Simulation summary

| formula | symmetry | case | experiment | functional | total magnetic moment per atom [Bohr magnetons per atom] |
|---|---|---|---|---|---|
| Ag2MnCr2S6 | C2/m | - | - | r2SCAN | 0.00 |
| orthorhombic MgPt$_2$Ni | #65 | [010], [100] shear strain component = +4.5% | - | mBEEF | 0.28 |
| tetragonal Eu$_2$ClF$_3$ | #115 | - | - | r2SCAN | 2.33 |
| Fr2MoAgI6 | Fm-3m | - | - | HSE06 | 0.30 |
| Pd4Cu3Ga2 | I4/mmm | - | - | r2SCAN | 0.00 |
| rhombohedral TlOsO$_3$ | #148 | - | - | r2SCAN | 0.00 |
| orthorhombic ZnGeO$_3$ | #29 | - | - | r2SCAN | 0.00 |
| tetragonal Mn$_2$Ga$_5$ | #127 | at a pressure of 12 GPa | Mn2Ga5 (P4/mbm) at ambient pressure: saturation moment per atom = 0.3871 μB (magnetisation measurement) | LDA | 0.47 |
| rhombohedral YbFe$_2$O$_4$ | #166 | - | - | B3LYP | 0.01 |
| orthorhombic MnFe$_2$Ni$_5$ | #65 | - | - | PBEsol | 1.39 |
| PdScAlTe5 | P-3m1 | - | - | r²SCAN+rVV10 | 0.00 |
| monoclinic Ni$_3$ZrO$_5$ | #7 | - | - | r²SCAN+U | 0.00 |
| monoclinic Ba(O$_2$)$_3$ | #15 | - | - | r2SCAN | 0.57 |
| hexagonal Ti$_4$GaB$_6$ | #187 | - | - | r2SCAN | 0.00 |
| rhombohedral Ta$_2$Cr$_3$Ga | #166 | - | - | r2SCAN | 0.00 |
| PbNiC2O6 | R-3m | at 7.5 GPa | - | M05-2X | 0.20 |